First-principles data

formula, space group, case, functional, remark, result, lab value
Sc2Ir5B3, "P4/mbm, No. 127", (111)-oriented surface, r²SCAN, perhaps lowered by a distortion, surface energy γ 1.91 J/m^2, -
wolframite-type scandium tantalate, "P2/c, No. 13", -, r²SCAN, -, average self-force constant of Sc 229 N/m; average self-force constant of Ta 532 N/m; average self-force constant of O 230 N/m, -
demicheleite-(I) (bismuth sulfoiodide), "Pnma, No. 62", -, revPBE+D3, -, "calculated smallest direct band-gap energy Eg,dir 1.73 eV", smallest direct gap = 1.63 eV (room-temperature photoluminescence peak)
ErFe6Sn4Ge2, "P6/mmm, No. 191", -, r²SCAN, -, ΔHf -0.15 eV/atom, -
La2Au4Zn3Cd, "C222, No. 21", -, GGA-PBEsol, -, calculated bandgap energy 0.00 eV, -
LaMnAsO6, P312, -, HSE, -, lowest optical phonon frequency at Γ (imaginary shown as negative) 120.2 cm-1, -
Mg5S2Te3, "I-4m2, No. 119", -, r²SCAN, without LO-TO splitting, maximum zone-center phonon frequency (no LO-TO splitting) 329 cm-1, -
CsAgSnF6, "P312, No. 149", -, r2SCAN shifted to the HSE06 gap, -, refractive index extrapolated to infinite wavelength 1.42; ε_inf 2.02; refractive index at 589 nm 1.43; long-wavelength Δn 0.008; birefringence at a wavelength of 589 nm 0.008; Abbe number Vd 72, -